Calculations on AgCoRuV [#47] with PET-OMat-S (machine-learned potential) yield a shear modulus (VRH average) of 96.66 GPa, a VRH Young's modulus of 246.4 GPa, a ν$_{VRH}$ of 0.274, a longitudinal wave velocity of the polycrystalline aggregate of 5.653 km/s, a v$_{t}$ (polycrystal) of 3.152 km/s and a Debye temperature from elastic constants of 437.7 K.

With SevenNet-0 (machine-learned potential), we obtain for Sr$_{3}$AsSb [#59] a shear modulus (VRH average) of 12.74 GPa, a VRH Young's modulus of 33.19 GPa, a ν$_{VRH}$ of 0.303, a longitudinal wave velocity of the polycrystalline aggregate of 3.269 km/s, a v$_{t}$ (polycrystal) of 1.739 km/s and a Debye temperature from elastic constants of 174.8 K.

With DFT-PBEsol, we obtain for Sr$_{4}$BaN$_{2}$Te$_{2}$ [#12] a shear modulus (VRH average) of 16.01 GPa, a VRH Young's modulus of 41.04 GPa, a ν$_{VRH}$ of 0.281, a longitudinal wave velocity of the polycrystalline aggregate of 3.350 km/s and a v$_{t}$ (polycrystal) of 1.847 km/s.

With EAM (force field), we obtain for Ni$_{3}$W [#223] a shear modulus (VRH average) of 28.24 GPa, a VRH Young's modulus of 80.65 GPa, a C$_{11}$ of 348.5 GPa, a C$_{12}$ of 106.2 GPa, a C$_{44}$ of 3.58 GPa and a ν$_{VRH}$ of 0.428.

Calculations on CuPdCo$_{4}$ [#174] with PET-OMat-S (machine-learned potential) yield a shear modulus (VRH average) of 72.50 GPa, a VRH Young's modulus of 191.8 GPa, a C$_{11}$ of 283.5 GPa, a C$_{12}$ of 143.2 GPa, a C$_{13}$ of 113.6 GPa and a C$_{33}$ of 316.1 GPa.

Calculations on InScN2 [P-3m1] with DFT-r2SCAN yield a shear modulus (VRH average) of 64.87 GPa, a VRH Young's modulus of 171.4 GPa, a C$_{11}$ of 228.3 GPa, a C$_{12}$ of 155.0 GPa and a C$_{13}$ of 107.0 GPa.

Calculations on Y$_{6}$Mg$_{2}$N [#225] with PET-MAD-S 1.6 (machine-learned potential) yield a shear modulus (VRH average) of 27.24 GPa, a VRH Young's modulus of 70.31 GPa, a C$_{11}$ of 75.22 GPa, a C$_{12}$ of 46.30 GPa, a C$_{44}$ of 41.57 GPa and a ν$_{VRH}$ of 0.290.

Calculations on beta-yttrium disilicate [#12] with DFT-PBEsol yield a shear modulus (VRH average) of 59.50 GPa, a VRH Young's modulus of 157.0 GPa, a ν$_{VRH}$ of 0.319, a longitudinal wave velocity of the polycrystalline aggregate of 7.457 km/s, a v$_{t}$ (polycrystal) of 3.842 km/s and a Debye temperature from elastic constants of 545.3 K. As measured, it has a shear modulus of 65 GPa, a Young's modulus of 170 GPa and a Poisson's ratio of 0.32.

Calculations on ordered TiS$_{0.5}$Se$_{1.5}$ [#164] with rVV10 yield a shear modulus (VRH average) of 24.32 GPa, a VRH Young's modulus of 60.50 GPa, a C$_{11}$ of 115.5 GPa, a C$_{12}$ of 27.35 GPa, a C$_{13}$ of 15.72 GPa and a C$_{33}$ of 44.99 GPa.

With MACE-MPA-0 (machine-learned potential), we obtain for GaSnCu$_{2}$P$_{4}$ [#82] a shear modulus (VRH average) of 18.81 GPa, a VRH Young's modulus of 51.47 GPa, a C$_{11}$ of 77.51 GPa, a C$_{12}$ of 58.52 GPa, a C$_{13}$ of 56.53 GPa and a C$_{33}$ of 89.74 GPa.

Calculations on TiIrAl3 [P3m1] with PET-MAD-S 1.6 (machine-learned potential) yield a shear modulus (VRH average) of 51.95 GPa, a VRH Young's modulus of 136.2 GPa, a C$_{11}$ of 189.5 GPa, a C$_{12}$ of 104.7 GPa, a C$_{13}$ of 62.91 GPa and a C$_{33}$ of 242.4 GPa.

Calculations on Hf5ZrSe3 [R3] with MACE-MPA-0 (machine-learned potential) yield a shear modulus (VRH average) of 64.99 GPa, a VRH Young's modulus of 166.0 GPa, a C$_{11}$ of 224.2 GPa, a C$_{12}$ of 89.73 GPa, a C$_{13}$ of 71.46 GPa and a C$_{33}$ of 206.5 GPa.

Calculations on BaAgNiAl5 [C2/m] with MACE-MPA-0 (machine-learned potential) yield a shear modulus (VRH average) of 39.66 GPa, a VRH Young's modulus of 100.3 GPa, a maximum zone-centre phonon frequency ω$_{max}$ of the modelled cell of 407.1 cm^-1, a ΔE vs. Imm2 order of -15.23 meV per atom, a ν$_{VRH}$ of 0.264 and a longitudinal wave velocity of the polycrystalline aggregate of 5.170 km/s.

With SevenNet-l3i5 (machine-learned potential), we obtain for Ti3C2N [I4/mmm] a shear modulus (VRH average) of 166.7 GPa, a VRH Young's modulus of 408.9 GPa, a C$_{11}$ of 477.9 GPa, a C$_{12}$ of 158.7 GPa, a C$_{13}$ of 127.4 GPa and a C$_{33}$ of 464.6 GPa.

With MACE-MPA-0 (machine-learned potential), we obtain for Al$_{7}$Ag [#225] a shear modulus (VRH average) of 22.38 GPa, a VRH Young's modulus of 61.59 GPa, a C$_{11}$ of 121.2 GPa, a C$_{12}$ of 63.57 GPa, a C$_{44}$ of 18.87 GPa and a ν$_{VRH}$ of 0.376.

Calculations on NbScSr$_{2}$O$_{6}$ [#225] with DFT-PBEsol yield a shear modulus (VRH average) of 97.14 GPa, a VRH Young's modulus of 243.4 GPa, a C$_{11}$ of 329.1 GPa, a C$_{12}$ of 81.50 GPa and a C$_{44}$ of 82.53 GPa.

Calculations on copper aluminum disulfide [#5] with DFT-PBEsol yield a shear modulus (VRH average) of 14.42 GPa, a VRH Young's modulus of 37.43 GPa, a ν$_{VRH}$ of 0.298, a longitudinal wave velocity of the polycrystalline aggregate of 3.966 km/s and a v$_{t}$ (polycrystal) of 2.128 km/s.

With vdW-DF-cx, we obtain for CdKN$_{3}$O$_{6}$ [#146] a shear modulus (VRH average) of 13.98 GPa, a VRH Young's modulus of 36.94 GPa, a C$_{11}$ of 53.18 GPa, a C$_{12}$ of 26.37 GPa and a C$_{13}$ of 27.04 GPa.